Calculated properties

With r²SCAN+D3(BJ)-ATM, we obtain for Rb<sub>2</sub>HgGeSe<sub>4</sub> (space group I-42m) a theoretical bandgap energy of 1.86 eV.

Calculations on ZrSn<sub>2</sub>S<sub>4</sub>Se<sub>2</sub> (space group C2/m) with r²SCAN0 yield a theoretical bandgap energy of 2.04 eV.

Calculations on Y11Pd4Al9 (space group Cmmm) with r²SCAN yield a theoretical bandgap energy of 0.00 eV.

Calculations on Bi<sub>2</sub>Ge<sub>2</sub>Se<sub>5</sub> (space group P-3m1) with HSE06 yield a theoretical bandgap energy of 0.85 eV.

With HSE06, we obtain for Rb<sub>5</sub>LiNiSi<sub>2</sub>O<sub>8</sub> (space group C2/c) a theoretical bandgap energy of 4.52 eV.

Calculations on C<sub>4</sub>H<sub>4</sub>Br<sub>2</sub>O<sub>2</sub> (space group Pbca) with HSE06 yield a theoretical bandgap energy of 3.27 eV.

Calculations on Rb2HAsO4·2H2O (space group P21/c) with HSE06 yield a theoretical bandgap energy of 6.05 eV.

With HSEsol, we obtain for the (11-20) surface plane of C40 tantalum disilicide (space group P6<sub>4</sub>22) (thickness t = 10.3 Å) a theoretical bandgap energy of 0.00 eV. As measured, bulk TaSi2 (P6422) has a band gap of 0 eV (a metal, no gap).